[r²SCAN+rVV10+SOC] Bi2InTlS4 (space group R-3m), m/n superlattice, m = 2, n = 2: V/N = 25.4 Å³ per atom
[r²SCAN+rVV10] BiIn2La2Sb3 (space group Pm): ρ_calc = 7.52 g/cm3, energy above the convex hull of competing phases = 12 meV atom⁻¹, E_coh per atom = 3.90 eV atom⁻¹, total density of states (TDOS) at EF = 0.24 per eV per atom
[r2SCAN meta-GGA] ε-niobium(III) nitride (space group P6_3/mmc): partial DOS of Nb 4d states at EF per eV and Nb atom = 1.05, partial DOS of N 2p states at EF per eV and N atom = 0.21
[r2SCAN meta-GGA] CoFeSi (space group C2/m): bulk modulus K = 222 GPa
[r²SCAN+U] UOCl2 (space group Pbam): bulk modulus K = 33 GPa
[HSE06 hybrid DFT] PbSnO3 (space group Fd-3m), at 2 GPa: calculated bandgap = 0.00 eV [observed: PbSnO3 (Fd-3m) at ambient pressure: band gap = 2.8 eV (powder, UV-vis diffuse reflectance)]
[r²SCAN+rVV10] C16H28CuN2O10S4 (space group P-1): occupation n_2p per C atom = 2.5, C 2p-band center vs. VBM (occupied states) = -6.57 eV, occupation n_2p per O atom = 4.7, O 2p-band center vs. VBM (occupied states) = -5.49 eV, occupation n_3p per S atom = 4.3, S 3p-band center vs. VBM (occupied states) = -3.30 eV
[GW (G0W0 from HSE06)] Al2CS (space group I-42d): calculated bandgap = 3.18 eV